Calculated properties

## Fe₂O₃ (No. 74)
r2SCAN+U results
bulk modulus B_0: 170 GPa
experiment: Fe2O3 (R-3c): bulk modulus 231 GPa (powder, X-ray diffraction under hydrostatic compression below 30 kbar)

## CoPSe (Pmn21)
GGA-PBEsol results
bulk modulus B_0: 157 GPa

## Ni₁₁O₁₂ (No. 164)
r²SCAN results
bulk modulus B_0: 204 GPa

## MgSO₄ (No. 63)
r²SCAN results
bulk modulus B_0: 77 GPa
experiment: bulk modulus 64.11 GPa (neutron powder diffraction to 6.4 GPa at room temperature)

## La₄AsTe₃ (No. 166)
r2SCAN+rVV10 results
bulk modulus B_0: 62 GPa

## SrLa₃Al₂ (No. 26)
r²SCAN results
bulk modulus B_0: 36 GPa

## Al₂VO₄ (No. 63)
r2SCAN+U results
bulk modulus B_0: 214 GPa

## C15 NpIr₂
r²SCAN results
bulk modulus B_0: 211 GPa

## MgCdHg3Te5 (R3m)
PET-OMat-S (machine-learned potential) results
bulk modulus B_0: 33 GPa

## scheelite-type PbWO₄ (No. 88), r²SCAN-relaxed geometry
RPA results
bulk modulus B_0: 74 GPa
experiment: bulk modulus 66 GPa (powder, equation of state fitted to measured pressure-volume data)

## Ta₂V₃C₄ (No. 12)
r²SCAN results
bulk modulus B_0: 249 GPa

## YNb₃O₆ (No. 189)
r²SCAN results
bulk modulus B_0: 173 GPa